With AM05, we obtain for A15 Mo3Ga a heat of formation of -0.20 eV per atom. Measurements on Mo3Ga (Pm-3n) find a formation enthalpy of -66.4 kJ/mol, or -0.172 eV/atom (powder, high-temperature direct synthesis calorimetry).